First-principles data

When Ta₃Cr₃Ge₂ [R32] is calculated with LDA, the calculated bandgap is 0.00 eV. We ran r²SCAN on Zr₂CS MAX phase (under biaxial strain of -1.5% in the (10-10) plane) and found that its electron-phonon coupling constant λ is 0.169 and its electronic MFP λe (T = 300 K) is 19.01 nm. We ran r2SCAN with HSE06 band edges on a Hᵢ center in HgGa₄P₄Se [R3m] (growth conditions giving the lowest defect formation energy) and found that its E_form at the VBM (q = +1) is 0.82 eV and its E_form at the VBM (q = -1) is 3.21 eV. When La₃MnWO₆S₃ [P6₃/m] is calculated with r²SCAN, the shortest W–O bond length is 1.93 angstrom, the shortest Mn–S bond length is 2.41 angstrom and the shortest La–O bond length is 2.44 angstrom. We ran r²SCAN on SrZrPd2 [P4/mmm] and found that its modulus of the zirconium nuclear quadrupole coupling e²Qq/h is 26.1 MHz, its highest nuclear quadrupole resonance frequency of zirconium is 7.83 MHz, its EFG tensor eigenvalue Vzz for Pd is -6.64 ×10²¹ V/m², its EFG asymmetry parameter η at the Pd site is 0.00, its modulus of the palladium nuclear quadrupole coupling e²Qq/h is 106 MHz and its highest nuclear quadrupole resonance frequency of palladium is 31.8 MHz. We ran r2SCAN+rVV10 on C₁₄H₁₈CoN₁₂O₈ [P-1] and found that its EFG tensor eigenvalue Vzz for Co is -14.4 ×10²¹ V/m², its EFG asymmetry parameter η at the Co site is 0.22, its modulus of the cobalt nuclear quadrupole coupling e²Qq/h is 146 MHz and its highest nuclear quadrupole resonance frequency of cobalt is 31.2 MHz. When the S 2p core level of In3S4 [Fd-3m] (reference: 2H-TaS2, in space group 194) is calculated with r²SCAN, the core-electron binding energy (CEBE) measured from the Fermi level is 162.10 eV, the core-level shift is 1.29 eV, the core-level shift excluding final-state screening is 1.54 eV and the core-level shift due to final-state effects is -0.25 eV. When Ni₃Ge₄ [C2/m] is calculated with r²SCAN, the electron–phonon mass-enhancement parameter λ is 0.41, the Σλ_ν/λ for the three lowest phonon branches (ν = 1–3) is 31 %, the superconducting critical temperature Tc is 0.35 K, the anisotropic Tc is 0.45 K, the McMillan superconducting critical temperature is 0.41 K and the superconducting transition temperature from the Allen–Dynes formula is 0.42 K. We ran r2SCAN+rVV10 on AgBi₂TeS₃ [R-3m] and found that its average volume per atom is 27.2 Å^3/atom. When RuB2 [Pmmn] is calculated with r²SCAN, the electron–phonon mass-enhancement parameter λ is 0.39, the Σλ_ν/λ for the three lowest phonon branches (ν = 1–3) is 48 %, the superconducting critical temperature Tc is 0.48 K, the anisotropic Tc is 1.3 K, the McMillan superconducting critical temperature is 0.57 K and the superconducting transition temperature from the Allen–Dynes formula is 0.58 K. As measured, it has an electron–phonon coupling constant of 0.45 (polycrystal, by McMillan's formula, McMillan formula) and a superconducting temperature of 1.5 K (by magnetic susceptibility, on a polycrystal). When NbPt₉In₂ [P4/mmm] is calculated with r²SCAN, the shear modulus is 81.3 GPa, the Young's modulus (Y) is 218 GPa, the transverse contraction ratio is 0.34, the crystallographic density Dx is 18 g/cm^3, the bulk modulus of elasticity is 231 GPa and the universal elastic anisotropy index is 0.32. We ran rVV10 on C4H3Cl2NS [P21/c] and found that its directional harmonic mean hole mass ⟨1/mh*⟩⁻¹ is 2.814 m₀. We ran r²SCAN on Mn2CoGe [Imm2] and found that its net magnetic moment μ is 0.00 μ_B/atom. Experiment gives Mn2CoGe (F-43m) a saturation moment per atom of 0.7475 μB (polycrystal, 5 K, SQUID). When F on O's site next to interstitial H in InGaZnO4 [P2/m] (an ordered alloy) is calculated with r²SCAN, the binding energy for (F_{O}–Hᵢ)²⁺ from F_{O}⁺ + Hᵢ⁺ (isolated defects minus complex) is -0.11 eV. When RhAg₃Zn₄ [P4/mmm] is calculated with r²SCAN, the free-carrier plasma frequency is 6.63 eV, the root-mean-square Fermi velocity is 9.89 ×10⁵ m/s, the figure of merit ρ0λ is 11.7 ×10⁻¹⁶ Ω m², the lowest plasma frequency ωp is 5.83 eV, the ωp,max is 7.00 eV and the resistivity scaling figure of merit ρλ for the best axis is 10.6 ×10⁻¹⁶ Ω m². We ran r2SCAN+rVV10 on K₂PtBr₄ [P4/mmm] and found that its shortest Pt–Br bond length is 2.45 angstrom and its shortest K–Br bond length is 3.35 angstrom. When S in place of As at the interface of Al(001) on GaAs(001), ending in As (1.56×10¹⁴ per cm²) is calculated with r²SCAN (remark: the reference site may not be converged; an idealized interface; this method failed its lab check on Si and Ge), the energy to transfer the dopant from the GaAs interior to the interface is -0.95 eV. We ran r2SCAN + spin-orbit coupling on monoclinic BaBiO3 [C2/m] (remark: The undoped crystal's own electrons and holes change the coefficient by 10 μV/K or more up to 10¹⁸ per cm³ at 300 K, up to 10²⁰ at 600 K and up to 10²⁰ at 900 K, and the second set's often at heavier doping and lower temperature too. Those values, of which some even have their sign reversed, hang on the gap, and on giving electrons and holes the same relaxation time. r2SCAN usually makes a gap too narrow. HSE06 gives these bands a gap of 0.59 eV) and found that its relaxation-time-normalized conductivity at 300 K (undoped, third-highest principal value) is 0.036 ×10¹⁸ per Ω m s, its relaxation-time-normalized conductivity at 600 K (undoped, third-highest principal value) is 0.95 ×10¹⁸ per Ω m s and its relaxation-time-normalized conductivity at 900 K (undoped, third-highest principal value) is 3.5 ×10¹⁸ per Ω m s. We ran HSE06 on K2TmSbTe4 [P2/m] (remark: 4f levels left out) and found that its calculated bandgap is 1.75 eV. When Rb₃NaCr₂Cl₉ [P-3m1] is calculated with r2SCAN+U+rVV10, the average volume per atom is 25.0 Å^3/atom. We ran r2SCAN+rVV10 on Tl2(C2H2O4)(C2O4) [P21/c] and found that its elastic constant C46 is -0.7 GPa. We ran r²SCAN on Sc5HfCo6 [Cmmm] and found that its magnitude of the Sc spin magnetic moment with spin-orbit coupling is 0.35 μ_B, its magnitude of the Hf spin magnetic moment with spin-orbit coupling is 0.32 μ_B, its magnitude of the Co spin magnetic moment with spin-orbit coupling is 1.14 μ_B and its total spin moment (SOC included) is 2.03 μB per formula unit. When HfTiCu₂Ge₄ [P4mm] is calculated with r²SCAN, the elastic constant C11 is 217 GPa, the elastic constant C12 is 91.8 GPa, the elastic constant C13 is 88.9 GPa, the elastic constant C33 is 187 GPa, the elastic constant C44 is 90.2 GPa and the elastic constant C66 is 95.7 GPa. When Ba₂Pt₄Ge₃As [P-4m2] is calculated with r²SCAN, the ε1 at 633 nm is -6.7 and the absorptive part ε2 of the complex permittivity for 633 nm light is 15. When a Fe dopant on a Dy site in tetragonal DyBi₂O₄I [No. 123] is calculated with r2SCAN with HSE06 band edges, the full width at half maximum of the emission band at 300 K for hole capture at charge -1 is 0.47 eV. When the (023) surface plane of Ti₄SiC₂ [Cmcm] is calculated with r²SCAN, the workfunction is 3.74 eV. We ran r²SCAN on NaTl₃Br₄ [Cmmm] (uniaxial strain ε = +3% along [010]) and found that its strain energy Es is 3.566 meV atom⁻¹ and its σ_uniaxial (tensile > 0) is 1.025 GPa. We ran r²SCAN on K₂ErIO₆ [R-3m] and found that its mh* (ab plane) is 3.4 m₀. We ran r2SCAN+rVV10 on NaBrO₂·3H₂O [P-1] and found that its rate of change of the band gap with pressure is -1.7 meV/GPa, its calculated derivative of the band gap with respect to ln V is 0.03 eV, its calculated dE_g^dir/d ln V is -0.15 eV and its bulk modulus of elasticity is 20.1 GPa. When BiAlS3 [Pm] is calculated with r2SCAN+rVV10, the exfoliation energy is 29.0 meV Å⁻². When Ti₃O₃N₂ [Cm] is calculated with r²SCAN, the elastic constant C46 is 0.7 GPa. When tetragonal BaTiO3 [P4mm] is calculated with LDA, the average volume per atom is 12.3 Å^3/atom. In experiments on it, the volume is 12.86 Å³/atom (diffraction).